Simulation summary

compound & symmetry & case & method & cell volume per atom [Å³/atom] & expt. \\
\hline
In2Ti2O7 & C2/m & - & r2SCAN & 13.7 & - \\
AgAl$_{2}$Ti & Fm$\bar{3}$m & - & PBEsol & 15.8 & - \\
TiSiO4 & I-4 & +3% biaxial strain in the (001) plane & rigid-ion Morse (force field) & 20.3 & - \\
Ba$_{3}$O$_{9}$W$_{2}$ & R$\bar{3}$m & P = 1.5 GPa & MACE-MPA-0+D3(BJ) (machine-learned potential) & 14.4 & Ba3O9W2 (R-3c) at ambient pressure: volume = 14.77 Å³/atom (diffraction) \\
AlNi$_{2}$Ta & Fm$\bar{3}$m & - & PBEsol & 13.0 & - \\
O$_{6}$ScSr$_{2}$Zr & P2$_{1}$/c & - & r2SCAN & 13.8 & - \\
CsF$_{6}$Tc & R$\bar{3}$m & (0001) plane strained biaxially by -1.5% & PET-OMat-S (machine-learned potential) & 19.7 & - \\
fluorite-type CoSi$_{2}$ & Fm$\bar{3}$m & - & PBEsol & 12.5 & volume = 12.87 Å³/atom (diffraction) \\
Ni$_{4}$Zn & I4/m & - & r2SCAN & 10.9 & - \\
KBiO2 & C2/c & - & r2SCAN & 19.1 & volume = 18.92 Å³/atom (diffraction) \\
AlMo$_{4}$W & C2/m & (001) plane strained biaxially by +1% & PBEsol & 15.4 & - \\
CrNi$_{6}$Zn & P4/mmm & - & r2SCAN & 10.9 & - \\